Q: What does HSE06 hybrid DFT give for CaLaGa3O7 (P21)?
A: The calculated E_gap is 5.0 eV.

Q: What does r2SCAN meta-GGA give for Sr5BaO6 (#12) (remark: doubtful)?
A: The average electron effective mass is 0.52 m₀.

Task: estimate the r²SCAN shifted to the HSE06 gap result for Sr2BiPtO6 (#12).
Answer: calculated offset of the absorption onset above the band gap 0.15 eV, photon energy hν at the 10 per micron onset of direct absorption 2.09 eV and ideal PCE at 0.5 μm absorber thickness (direct transitions only) 19.2 %

Q: What does r²SCAN+rVV10 give for Y2ZnTe (#166)?
A: The L* is 64, the a* is 9, the CIELAB b* (+ yellow, − blue) is 0.00 and the CIELAB chroma C* is 9.

Task: estimate the the study of a defect (r²SCAN+rVV10, against HSE06's band edges) result for a substitutional As impurity at the Se site in In2SeS2 (#9).
Answer: defect formation energy (DFE) with E_F at the center of the band gap, under defect-favoring growth conditions 0.91 eV

Q: What does r2SCAN meta-GGA give for AgAu5S2F4 (#12) (remark: doubtful: the cell and its end members may not have kept one structure)?
A: The formation energy referenced to the Immm phases of Ag3SF2 and Au3SF2 is 13.85 meV/atom.

Task: estimate the r²SCAN shifted to the HSE06 gap result for EuRhF6 (#2).
Answer: n (λ = 589 nm, E at 36° to a) 2.30, refractive index for 589 nm light polarised at an angle of 33° to the b-axis 2.61 and n(589 nm) at 34° from c 3.31

Q: What does HSE06 hybrid DFT give for PaZrI6 (#162)?
A: The calculated E_gap is 1.2 eV.

Q: What does HSE06 hybrid DFT give for Np (Im-3m)?
A: The N(E) within ~0.2 eV of E_F is 2.326 states/eV per atom and the average v_F is 4.039 10⁵ m/s.

Q: What does r2SCAN meta-GGA give for Y3TiPd12 (#229)?
A: The compression modulus is 148 GPa.

Task: estimate the r2SCAN meta-GGA result for sphalerite (ZnS) (remark: signs depend on the cell's orientation).
Answer: electrooptic constant r41 -1.81 pm/V

Task: estimate the r2SCAN meta-GGA result for a LaEr3S6(001) slab (#11) (terminated by S over ErS).
Answer: surface energy 1.0 J m⁻²

Q: What does r2SCAN meta-GGA give for HgBe4Te4Se (R3m)?
A: The magnetization M is 0.0 μB/atom.

Q: What does r2SCAN meta-GGA give for Ca2Pd5Sb2 (#123)?
A: The calculated E_gap is 0.0 eV.

Q: What does r²SCAN+rVV10 with HSE06 band edges give for a substitutional W impurity at the Pa site in K3PaSn2S6 (#12) (growth conditions giving the lowest defect formation energy)?
A: The defect formation energy ΔH_D,q (q = +1, E_F = E_V) is 1.13 eV, the defect formation energy ΔH_D,q (q = 0, E_F = E_V) is 1.97 eV, the defect formation energy ΔH_D,q (q = -1, E_F = E_V) is 3.05 eV and the defect formation energy ΔH_D,q (q = -2, E_F = E_V) is 4.38 eV.

Task: estimate the r2SCAN meta-GGA result for Lu2PdAg (#123) (at the lattice parameters of Sc2PdAg).
Answer: softest optical mode frequency at q = 0 (negative if unstable) 82.31 1/cm

Task: estimate the r²SCAN + SOC result for CsAl3P6O20 (Aea2).
Answer: spin splitting of the valence band 0.00 meV and SOC-induced conduction-band spin splitting 0.00 meV

Task: estimate the DFT (PBEsol) result for ScZrMn4 (#216).
Answer: softest optical mode frequency at q = 0 (negative if unstable) 146.0 1/cm

Task: estimate the rVV10 result for C8H7SbTe2 (#4).
Answer: average volume per atom 14 Å³/atom

Q: What does r2SCAN meta-GGA give for MgZn (Cmmm)?
A: The L* is 92, the a* is 3, the CIELAB b* (+ yellow, − blue) is -1 and the CIELAB chroma C* is 3.

Q: What does r²SCAN+rVV10 give for La2O2Te (#139)?
A: The average volume per atom is 22 Å³/atom.
When it is measured, the volume is 22.26 Å³/atom (diffraction).

Task: estimate the r²SCAN + SOC result for n-type carriers in CuGa3As2Te2 (#115) (remark: The undoped crystal's own electrons and holes change the coefficient by 10 μV/K or more up to 10¹⁸ per cm³ at 600 K and up to 10¹⁹ at 900 K, and the second set's often at heavier doping and lower temperature too. Those values hang on the gap, and on giving electrons and holes the same relaxation time. r2SCAN usually makes a gap too narrow. HSE06 gives these bands a gap of 0.80 eV).
Answer: Seebeck coefficient at 600 K and a carrier concentration of 1e+18 cm⁻³ -327 μV/K, Seebeck coefficient at 600 K and a carrier concentration of 1e+19 cm⁻³ -237 μV/K and Seebeck coefficient at 600 K and a carrier concentration of 1e+20 cm⁻³ -108 μV/K

Q: What does r²SCAN + SOC give for Li2TiV2S6 (#12)?
A: The Ti orbital moment for magnetization along the b axis is -0.003 Bohr magnetons and the V orbital moment for magnetization along the b axis is -0.030 Bohr magnetons.

Task: estimate the r2SCAN meta-GGA result for NaAgPdF6 (#163).
Answer: electron density-of-states effective mass 6.2 m₀, 300 K effective density of conduction-band states N_C 3.9e+20 cm⁻³, splitting between the lowest and second-lowest conduction bands 0.06 eV, effective mass of a hole (m*_h) 2.9 m₀, m_dh* 11 m₀ and effective DOS N_v (T = 300 K) 9.1e+20 cm⁻³

Q: What does r2SCAN meta-GGA give for IrNb4S8 (P63/mmc)?
A: The ε″ (interband, 0.5 eV) is 21, the ε″ (interband, 0.75 eV) is 17, the ε″ (interband, 1 eV) is 12, the ε″ (interband, 1.25 eV) is 7.6, the ε″ (interband, 1.5 eV) is 12 and the ε″ (interband, 2 eV) is 8.7.

Q: What does r2SCAN meta-GGA give for Pd4BiAs (#15)?
A: The average Bader charge of Pd is -0.17 e, the average Bader charge of Bi is 0.52 e and the average Bader charge of As is 0.16 e.

Q: What does r2SCAN meta-GGA give for Ti2Nb3Cu2 (C2/m)?
A: The partial DOS of Ti 3d states at E_F per eV and Ti atom is 1.22, the partial DOS of Nb 4d states at E_F per eV and Nb atom is 0.89 and the partial DOS of Cu 3d states at E_F per eV and Cu atom is 0.15.

Task: estimate the r2SCAN meta-GGA result for Ti2GeC MAX phase (P63/mmc).
Answer: density 5.63 g/cc, energy relative to competing phases -3 meV/atom, cohesive energy 6.10 eV atom⁻¹ and total DOS at the Fermi energy 0.39 per eV per atom
When it is measured, the density is 5.68 g/cm³ (theoretical density from lattice parameters).

Q: What does r²SCAN+rVV10 give for CsNCl (#14)?
A: The average electron effective mass is 14.00 m₀.

Task: estimate the HSE06 + SOC result for p-type transport in Ca4GeP4 (#137).
Answer: (PF/τ)_max (300 K) 9.2 ×10¹⁰ W/(m K² s), (PF/τ)_max (600 K) 25 ×10¹⁰ W/(m K² s) and (PF/τ)_max (900 K) 39 ×10¹⁰ W/(m K² s)

Task: estimate the r2SCAN meta-GGA result for Y3CBi (Cmcm).
Answer: K 69.5 GPa

Task: estimate the HSE06 hybrid DFT result for MnCoPtNi (#47) (biaxial ε_∥ = +0.75%, (001) plane).
Answer: average volume per atom 14 Å³/atom